DFT results

Formula; Space group; Case; Method; Remark; Result; experiment
tetragonal CoFeNi; No. 107; (100) surface plane, 5.0-Å-thick slab; SevenNet-0 (machine-learned potential); -; E_surf 2.0 J m⁻²; -
Li3YSb2; P-3m1; -; r2SCAN+rVV10; -; "density 4.63 g/cm³; formation energy with respect to competing phases -19 meV per atom; atomization energy per atom 3.44 eV per atom"; -
tetragonal AsTb4Te3; No. 139; -; r2SCAN+rVV10; -; heat of formation -1.6 eV per atom; -
Ni2Si; I4/mmm; -; PBEsol; -; bulk resistivity at room temperature 5 uOhm cm; Ni2Si (orthorhombic, Pnma): resistivity = 25 μΩ cm (approximate)
Mg2Ni2In; P4/mbm; -; r²SCAN; -; "density 5.69 g/cm³; atomization energy per atom 3.15 eV per atom; DOS(EF) 0.49 per eV per atom"; -
Pb3NBi; Pm-3m; -; PBE; doubtful; density of electronic states g(E) within roughly 0.2 eV on either side of the Fermi level 0.505 states/eV per atom; -
tetragonal Cu2K2S4Ti; No. 132; -; r²SCAN; -; theoretical band gap 1.8 eV; band gap = 2.04 eV (optical absorption)
ZnO; F-43m; -1% biaxial strain in the (111) plane; LDA+U; -; "strain-induced change in total energy 2.200 meV per atom; mean in-plane normal stress in the tension-positive convention -2.989 GPa"; -
orthorhombic CaCdLi; No. 44; -; r²SCAN; -; "width of the photon-energy range with indefinite permittivity 0.00 eV; C* (CIE L*C*h) 7; color coordinate L* 91; CIE a* 0.00; b* 7; minimum plasma energy over polarizations 3.91 eV"; -
Ba4Co3O9; Cm; -; r2SCAN+U; -; density 6.30 g/cm³; -
monoclinic HfO2; -; -; PET-OMAD-S (machine-learned potential); -; "arithmetic mean of the Voigt and Reuss shear moduli 98.64 GPa; E_VRH 252.2 GPa; Poisson's ratio from the Hill-averaged bulk and shear moduli 0.278; speed of sound (longitudinal, polycrystalline) 5.588 km s⁻¹; transverse sound velocity vt of the polycrystalline aggregate 3.097 km s⁻¹; θD from elastic constants 457.3 K"; "shear modulus = 109.2 GPa (powder, sonic resonance at room temperature), Young's modulus = 240 GPa (monoclinic, 298 K), Debye temperature = 484 K (polycrystal, from elastic constants, from sonic-resonance elastic moduli); HfO2 (phase not stated): Poisson's ratio = 0.2"
orthorhombic CaN4Pa2; No. 62; -; HSE06, on the structure from r2SCAN, of the electrons alone, at long wavelengths; -; "refractive index n (HSE06) 2.726; HSE06 birefringence 0.161"; -
tetragonal BaO4SiZn; No. 82; -; r²SCAN; -; total (electronic + ionic) dielectric constant 9; -
cubic FeHf2; No. 227; -; r²SCAN; -; cell volume per atom 18 A^3/atom; volume = 18.11 Å³/atom (diffraction)
orthorhombic BaO6Ta2; No. 74; -; PBE; -; heat of formation -2.9 eV per atom; -
hexagonal BiH2LaNi; No. 194; -; r²SCAN; -; cell volume per atom 15 A^3/atom; -